Crystal & Symmetry & Functional & Remark & Result & measured \\
\hline
BaNiN & Pnma & DFT (r2SCAN) & - & volume 19.9 Å³ per atom & volume = 19.89 Å³/atom (diffraction) \\
CuSi2P3 & Imm2 & r2SCAN + spin-orbit coupling & The undoped crystal's own electrons and holes change the coefficient by 10 μV/K or more up to 10²⁰ per cm³ at 300 K, up to 10²⁰ at 600 K and up to 10²⁰ at 900 K, and the second set's often at heavier doping and lower temperature too. Those values, of which some even have their sign reversed, hang on the overlap, and on giving electrons and holes the same relaxation time. r2SCAN can close a real gap. HSE06 gives these bands a gap of 0.27 eV & undoped Seebeck coefficient (300 K) -10 μV/K; undoped Seebeck coefficient (600 K) -24 μV/K; undoped Seebeck coefficient (900 K) -39 μV/K & - \\
MgPd2Te & P4/mmm & DFT (r2SCAN) & - & colour CIELAB (L*) 74; colour CIELAB (a*) 0.00; colour CIELAB (b*) 0.00; colour CIELAB (C*) 1 & - \\
CsNp2Cl6 & C2/m & r2SCAN+rVV10 & - & energy above hull 135 meV/atom; cohesive energy 4.33 eV/atom; density 4.04 g/cm³; formation energy with spin-orbit coupling -2.194 eV/atom & - \\
Ni3PdC & Pm-3m & N12 & - & volume 10.5 Å³ per atom & - \\
Ca2ZnWO6 & C2/m & DFT (r2SCAN) & - & elastic constant (C11) 249 GPa; elastic constant (C12) 96.9 GPa; elastic constant (C13) 118 GPa; elastic constant (C22) 253 GPa; elastic constant (C23) 107 GPa; elastic constant (C33) 271 GPa & - \\
HfZr2Ni2 & P4/mbm & DFT (r2SCAN) & - & unscreened plasma energy of free electrons 2.68 eV; least unscreened plasma energy over polarisations 2.14 eV; lowest plasmon 14.95 eV; plasmonic quality −ε1/ε2 at 633 nm 0.34; sunlight absorbed by an opaque piece 38 %; daylight through a 10 nm film 24 % & - \\
In2CrTe4 & P-3m1 & r2SCAN + spin-orbit coupling & - & magnetic anisotropy constant 0.37 MJ/m³; magnetic anisotropy energy 0.54 meV per magnetic atom; spin magnetisation 0.20 T & - \\